DFT results

compound; space group; case; method; volume per atom [Å³ per atom]; lab value
SnNBr; P4/nmm; -; rVV10+U; 20.8; -
VSnO2; R-3m; -; MACE-MPA-0 (machine-learned potential); 14.1; -
K2ReH9; P-62m; -; optB86b-vdW; 11.7; volume 12.23 Å³/atom (diffraction)
Y8PdAg2; C2/m; -; DFT-r2SCAN; 27.6; -
Tl4As3Bi; P-43m; -; DFT-HSE06; 32.9; -
Gd3NbO7; C2221; at 10 GPa; DFT-PBEsol; 12.7; -
NbMoAuAl5; Pmm2; -; r2SCAN-L; 15.6; -
LaScGa2; P4/mmm; under uniaxial strain of -0.5% in the [001] direction; DFT (LDA); 20.9; -
Nd11Au4In9; Cmmm; -; DFT-r2SCAN; 27.3; -
Li3VO4; P-43m; -; r2SCAN+U; 10.4; Li3VO4 (Pmn21): volume 10.65 Å³/atom (diffraction)
Ba2Pt3AgSi4; P-4m2; -; DFT-r2SCAN; 20.0; -
Sr6SeS5; C2/m; -; r2SCAN+rVV10; 27.7; -
Li2Ru12Rh3Pd3; P-6m2; -; DFT-r2SCAN; 13.6; -
Ba3Nb2Re2O12; Pn-3m; -; DFT-HSE06; 13.5; -
HfZrRu2Sb2; P-4m2; under uniaxial strain of +1.2% in the [110] direction; MACE-MPA-0 (machine-learned potential); 21.2; -
K3C4S; P3m1; -; r2SCAN+rVV10; 24.3; -
GeAsSe; Pnna; -; PET-OMat-S+D3(BJ) (machine-learned potential); 25.3; volume 24.94 Å³/atom (diffraction)
MgPdIn5; P4/mmm; -; DFT-r2SCAN; 23.1; -
Ir2AuZn3; Cmmm; -; PET-OMAD-S (machine-learned potential); 13.9; -
Sc2CoAs; Amm2; -1.2% biaxial strain in the (010) plane; DFT-PBEsol; 16.7; -
C10H12N2O8S2; P-1; under 1.5 GPa pressure; PET-OMAD-S+D3(BJ) (machine-learned potential); 9.3; C10H12N2O8S2 (P-1) at ambient pressure: volume 10.53 Å³/atom (diffraction)
LaCuF6; R-3m; -; DFT-r2SCAN; 11.9; -
LiHgPO4; I-4; -; DFT-r2SCAN; 13.6; LiHgPO4 (P-421m): volume 12.14 Å³/atom (293 K, diffraction)
zinc-blende MgS; -; -; DFT-r2SCAN; 22.6; MgS (Fm-3m): volume 17.61 Å³/atom (diffraction)